- Ba2CrNbO6 in Fm-3m: PET-OMat-S (machine-learned potential) (remark: not the ground state) lowest optical phonon at the zone centre (negative if imaginary) 120.7 cm⁻¹
- rhombohedral Ga12Rh6Sr in #166: r2SCAN meta-GGA mean Bader basin volume (Sr) 20.4 Å³, mean Bader basin volume (Rh) 19.5 Å³, mean Bader basin volume (Ga) 15.2 Å³
- Sr3Mn2RhO9 in P-3m1: r²SCAN+U (remark: metallic, and in good metals electrons carry most of the heat) bulk over shear modulus 1.50, longitudinal sound speed 7.10 km/s, transverse sound speed 4.22 km/s, mean sound speed 4.67 km/s, Debye temperature 616 K, minimum lattice thermal conductivity 1.7 W/(m K)
- rhombohedral PuCaF6 in #166: r²SCAN+U energy above hull 70 meV/atom, density 3.85 g/cm³
- Hf3In4 in P4/mbm: r2SCAN meta-GGA unscreened plasma energy of free electrons 2.26 eV, least unscreened plasma energy over polarisations 2.05 eV, lowest plasmon 13.80 eV, sunlight absorbed by an opaque piece 41 %, daylight through a 10 nm film 16 %, width of hyperbolic range 0.00 eV
- TiSi contact to Si(111), with Te segregation: r2SCAN meta-GGA interface energy 1.42 J/m²
- Al4P3As in P-4m2, -0.8% uniaxial strain along [100]: r2SCAN meta-GGA energy relative to the unstrained cell 0.571 meV/atom, uniaxial stress, positive in tension -1.082 GPa
- monoclinic Pr2Si2O7 in #14: r2SCAN meta-GGA mean Bader basin volume (Pr) 17.4 Å³, mean Bader basin volume (Si) 2.8 Å³, mean Bader basin volume (O) 16.1 Å³
- SrZrTeO6 in P-31c, at 300 K: r2SCAN meta-GGA frequency below which heat is carried (50%) 57 cm-1, frequency below which heat is carried (90%) 166 cm-1
- ZnGa2S4 in P-42m: r2SCAN meta-GGA mean phonon frequency (Zn) 150 cm-1, mean phonon frequency (Ga) 183 cm-1, mean phonon frequency (S) 270 cm-1
- orthorhombic ordered Mg0.5Hg0.25Zn0.25Se0.25Te0.75 in #25: HSE06 hybrid DFT lattice constant a 4.451 Å, lattice constant b 8.919 Å, lattice constant c 6.283 Å, density 5.168 g/cm³, mean distance to the nearest neighbour 2.635 Å
- orthorhombic perovskite BaTiO3(010) with a KBiS2(10-14) overlayer: r²SCAN+rVV10 with HSE06 band edges valence offset (film less substrate) 1.87 eV, conduction offset (film less substrate) 0.0506 eV
- C16H12O3 in P-1: r²SCAN+rVV10 energy above hull 217 meV/atom, cohesive energy 5.31 eV/atom, density 1.47 g/cm³
- orthorhombic MoSr3N4 in #31: r²SCAN + SOC valence spin splitting 0.00 meV, conduction spin splitting 2 meV
- zinc-blende BeTe: DD-RSH-CAM calculated band gap by DD-RSH-CAM 2.94 eV; vs measured: band gap = 2.7 eV (zincblende)
- monoclinic Ga5CuS8 in #5: r²SCAN shifted to the HSE06 gap calculated onset above band gap 0.70 eV, onset of direct absorption at 10 per μm 3.58 eV, direct absorption at 589 nm 0.10 per μm, efficiency of an ideal solar cell 0.5 μm thick by direct absorption 11.0 %